DFT results

rhombohedral Se1 Sn1 (No. 166), share: 35 by HSE06 with 35% exact exchange -> HSE06 band gap with 35% exact exchange 0.15 eV; vs observed: Se1 Sn1 (orthorhombic GeS type, Pnma): band gap = 0.9 eV